Calculated properties

With DFT-r2SCAN, we obtain for V4S7 in P21/m a volume of 24.6 Å³/atom.
Calculations on intermetallic Ti9Nb9Zn17Ga37 in No. 5 (spin-restricted) with DFT-r2SCAN yield a volume of 15.2 Å³/atom.
With r²SCAN+rVV10, we obtain for NaTcH2Cl8 in No. 12 a volume of 22.2 Å³/atom.
Calculations on intermetallic Mo7Ru in No. 229 with MACE-MPA-0 (machine-learned potential) yield a volume of 15.4 Å³/atom.
With PET-OMat-S (machine-learned potential), we obtain for intermetallic Fe6Co2MnNi in No. 99 (ordered P4mm structure with 14% unlike-atom pairs) a volume of 11.4 Å³/atom.
Calculations on CF-type CaAl2O4 with DFT-r2SCAN yield a volume of 9.4 Å³/atom. When CaAl2O4 (P21/c) is measured, the volume is 12.76 Å³/atom (diffraction).
With DFT-r2SCAN, we obtain for intermetallic LiPt in No. 187 a volume of 13.6 Å³/atom. In the lab, it shows a volume of 13.62 Å³/atom (diffraction).
Calculations on rock-salt InSe in No. 225 ((001) plane strained biaxially by +1.5%) with PBEsol+SOC (remark: doubtful: the k-mesh, or the interpolation on it, may be too coarse) yield a volume of 24.9 Å³/atom.
Calculations on KNa4CuO2Se in No. 123 with DFT-HSE06 yield a volume of 21.0 Å³/atom.
With DFT-r2SCAN, we obtain for SrPbN2 in I-42d a volume of 18.4 Å³/atom.
With DFT-HSE06, we obtain for BaSr3Mg2Sb2As2 in No. 8 a volume of 32.6 Å³/atom.
Calculations on TiNiPt2Al2 in Pm with DFT-PBEsol yield a volume of 14.0 Å³/atom.
With AM05, we obtain for Sr2AgCuS2F2 in No. 115 a volume of 17.4 Å³/atom.
Calculations on intermetallic Mo4Al3 in No. 139 with DFT-r2SCAN yield a volume of 15.3 Å³/atom.
Calculations on Cu5Cr2O10 (copper chromium oxide) in No. 2 with DFT-r2SCAN yield a volume of 12.0 Å³/atom.
Calculations on D022 TaAl3 with DFT-r2SCAN yield a volume of 15.6 Å³/atom. As measured, it has a volume of 15.75 Å³/atom (293 K, diffraction).
Calculations on LaPt2Al4 in Pnma with DFT-r2SCAN yield a volume of 18.7 Å³/atom.
With DFT-r2SCAN, we obtain for intermetallic Co4Ni6CuAg in No. 139 a volume of 11.2 Å³/atom.
Calculations on Mg3CrPt12 in P4/mmm with DFT-r2SCAN yield a volume of 15.1 Å³/atom.
Calculations on LuSc3In2N6 (lutetium scandium indium nitride) in No. 156 with DFT-HSE06 yield a volume of 12.1 Å³/atom.
Calculations on Sc3AlO in Pm-3m with DFT-r2SCAN yield a volume of 16.8 Å³/atom.
Calculations on NbMo3Ru4 in P-6m2 with DFT-PBEsol yield a volume of 14.6 Å³/atom.
With DFT-PBEsol, we obtain for SiS2 in No. 154 (P = 3 GPa) a volume of 19.5 Å³/atom. Experimentally, SiS2 (I-42d) at ambient pressure has a volume of 21.34 Å³/atom (diffraction).
Calculations on FrInSe (francium indium selenide) in No. 63 with r²SCAN+rVV10 yield a volume of 36.8 Å³/atom.